According to r2SCAN, Ca6FNSn2 (space group Fm-3m) (at a temperature of 600 K) has a lattice contribution to the thermal conductivity of 1.7 W/mK, a κ_L (isotopically pure) of 1.7 W/mK, a κ_ph with boundary scattering for 100 nm grains of 1.5 W/mK, a thermal diffusivity α (lattice only) of 0.98 mm²/s, an isochoric heat capacity Cv of 1.73 MJ/(m³ K) and a heat-capacity-weighted anharmonic linewidth-to-frequency ratio in percent of 7.5. In experiments on PdSc (CsCl type, Pm-3m), the band gap is 0 eV (a metal, no gap). According to PBEsol+DMFT, PdSc (space group Cmmm) has a calculated bandgap of 0.00 eV. At the MACE-MPA-0 (machine-learned potential) level, N2OScTa (space group Fmm2) shows a lowest optical phonon frequency at Γ (imaginary shown as negative) of -33.02 1/cm. At the r2SCAN+U level, Fe4Li8O11 (space group P1) shows an avg. Bader vol. (Li) of 3.0 Å³, an avg. Bader vol. (Fe) of 8.1 Å³ and an avg. Bader vol. (O) of 14.1 Å³. According to r2SCAN, NiRu2Sc3 (space group Cmmm) has an imaginary part of the interband dielectric function at 3 eV of 12 and an imaginary part of the interband dielectric function at 5 eV of 13. According to r2SCAN, CuGa2AsS2 (space group I-4m2) has a density of 4.74 g cm⁻³, a decomposition energy (negative if stable) of 39 meV atom⁻¹ and a cohesive energy of the solid of 3.63 eV atom⁻¹. At the r2SCAN+rVV10 level, Rb2AgIrCl6 (space group Fm-3m) shows a bandgap pressure coefficient α_P of 16.2 meV/GPa, a calculated volume deformation potential of the band gap a_V of -0.66 eV, a calculated V(∂E_g^dir/∂V) of -0.66 eV and a bulk modulus of 40.6 GPa. According to r2SCAN+U, Fe6MnO32P8 (space group Pm) has a density of 3.53 g cm⁻³ and a density of states at the Fermi energy of 0.096 per eV per atom. At the HSE06 level, a C–N defect pair (C_O–N_O) in α-quartz O2Si (space group P3221) (remark: C_O–N_O(+3) may not be converged; the host may rearrange around C_O–N_O(+3); shallow levels aren't counted) shows a highest thermodynamically stable charge state of 3 e. According to r2SCAN+rVV10, Ce2KNaSe4 (space group P2/m) has an occupation n_3p per K atom of 6.0, an occupied K 3p band centre relative to the VBM of -14.16 eV, an occupation n_5d per Ce atom of 1.7, an occupation n_4f per Ce atom of 1.2, an occupied Ce 4f band centre relative to the VBM of -0.35 eV and an occupation n_4p per Se atom of 4.8. According to r2SCAN+U, K4NiO8Pd3 (space group C2/m) has an electron effective mass at 6° from the a axis of 0.76 m₀, a m_e* at 6° from the ab-plane normal of 1.9 m₀ and an electron mass parallel to the b-axis of 2.1 m₀. According to r2SCAN+rVV10, zinc-blende GeSi (space group F-43m) has a volume per atom of 21.2 A^3/atom. At the an estimate of Ce³⁺'s light (PBEsol ΔSCF and a learned potential's force constants) level, Li10BaLa4Al4SiO20 (space group Cm) shows an estimated Ce³⁺ Stokes shift of 0.21 eV and an est. emission FWHM per band (Ce³⁺ doublet, 300 K) of 189 meV. According to PET-MAD-S 1.6 (machine-learned potential), AlBaCuZn (space group R3m) has a formation enthalpy of -0.26 eV atom⁻¹. At the r2SCAN level, Ir5Ta4Zn (space group P4/mmm) shows a Fermi-level density of states g(E_F) in the presence of SOC of 0.76 per eV per atom and a spin-orbit-corrected cohesive energy E_coh of 6.94 eV atom⁻¹. According to r2SCAN with HSE06 band edges, Cr substituting for Mg (Cr_Mg) in Mg2N2Zn (space group I4/mmm) (remark: further charges may be stable) has a number of unpaired spins in charge state +3 of 1 and a number of unpaired spins in charge state +2 of 2. According to r2SCAN, SrMg4Ga2 (space group Cmmm) (remark: metallic, and in good metals electrons carry most of the heat) has a K/μ of 1.45, a longitudinal sound velocity of 5.02 km s⁻¹, a transverse sound velocity of 3.01 km s⁻¹, a Debye sound velocity v_D of 3.33 km s⁻¹, a T_D of 345 K and a minimum lattice thermal conductivity of 0.74 W/mK. At the PET-MAD-S 1.6 (machine-learned potential) level, B2BaS6Si (space group P1) shows a lowest optical phonon frequency at Γ (imaginary shown as negative) of 78.81 1/cm. At the r2SCAN + spin-orbit coupling level, Co4Ir3Ni2 (space group C2/m) shows a magnetocrystalline anisotropy constant of 2.59 MJ/m³, a magneto-crystalline anisotropy energy E_MCA of 0.29 meV per magnetic atom, an anisotropy field of 5.8 T, a hardness parameter κ of 1.62, a theoretical (BH)_max of 248 kJ/m³ and a magnetization due to electron spin of 1.12 T. At the r2SCAN level, In5Sn (space group C2/m) shows a longitudinal sound speed in the polycrystalline material of 2.626 km s⁻¹, a shear sound speed (polycrystalline) of 0.982 km s⁻¹ and a Debye characteristic temperature from elastic data of 111.1 K. According to r2SCAN+rVV10, 2H-Se2V has a lowest optical phonon frequency at Γ (imaginary shown as negative) of 23.14 1/cm. At the r2SCAN level, MnRh2S4 (space group Fd-3m) shows an elastic tensor component C11 of 152 GPa, an elastic tensor component C12 of 79.4 GPa and an elastic tensor component C44 of 45.7 GPa. According to PBEsol, CuHfRu2 (space group P4/mmm) has a Debye characteristic temperature from elastic data of 369.4 K. At the r2SCAN level, AuPdPt2Sr8 (space group P-1) shows a formation enthalpy of -0.58 eV atom⁻¹. At the r2SCAN+rVV10 level, BiCaCs (space group P4/nmm) shows an energy above the ground-state hull of 0.0 meV atom⁻¹, a cohesive energy of the solid of 2.77 eV atom⁻¹, a density of 4.76 g cm⁻³ and a formation energy with SOC of -0.906 eV atom⁻¹. At the r2SCAN level, MgRhSn (space group F-43m) shows an avg. Bader vol. (Mg) of 6.3 Å³, an avg. Bader vol. (Rh) of 28.0 Å³ and an avg. Bader vol. (Sn) of 25.8 Å³. At the r2SCAN level, melt-quenched amorphous W70N30 (remark: a learned potential made the glass; this method failed its lab check) shows a thermal conductivity at 300 K of 4.25 W/mK, a κ_el(300 K) of 3.69 W/mK and a phonon thermal conductivity at 300 K of 0.56 W/mK. Measurements on Mg2O4V (spinel, Fd-3m) find a density of 3.66 g/cm³ (X-ray density). At the r2SCAN+U level, Mg2O4V (space group I41/amd) shows a density of 3.76 g cm⁻³ and a decomposition energy (negative if stable) of 43 meV atom⁻¹. According to r2SCAN, CCo2SiY (space group Cmcm) has a zz component of the Y electric-field-gradient tensor in its principal axis system of -3.19 ×10²¹ V/m², an electric field gradient asymmetry η at the yttrium nucleus of 0.66, a zz component of the Co electric-field-gradient tensor in its principal axis system of 4.54 ×10²¹ V/m², an electric field gradient asymmetry η at the cobalt nucleus of 0.26, a Co quadrupolar coupling magnitude of 46.1 MHz and a highest nuclear quadrupole resonance frequency of cobalt of 9.82 MHz. At the r2SCAN level, Cu6P2Sr (space group P4/mmm) shows a Sr 4d partial density of states at the Fermi level per eV per Sr atom of 0.17, a Cu 3d partial density of states at the Fermi level per eV per Cu atom of 0.11 and a P 3p partial density of states at the Fermi level per eV per P atom of 0.36. According to r2SCAN, AsCa2NZn (space group P21/m) has a conduction-band Fröhlich electron–phonon coupling constant of 1.22, a polaronic binding energy of a conduction electron of 51 meV, a polaronic electron mass of 1.1 m₀, a valence-band Fröhlich constant of 0.830, a stabilisation energy of the hole polaron of 34 meV and a polaronic hole mass of 0.32 m₀. At the r2SCAN level, NdCdTl (space group P63/mmc) shows a zz component of the Cd electric-field-gradient tensor in its principal axis system of 9.54 ×10²¹ V/m², an electric field gradient asymmetry η at the cadmium nucleus of 0.00, a zz component of the Tl electric-field-gradient tensor in its principal axis system of 13.2 ×10²¹ V/m² and an electric field gradient asymmetry η at the thallium nucleus of 0.00.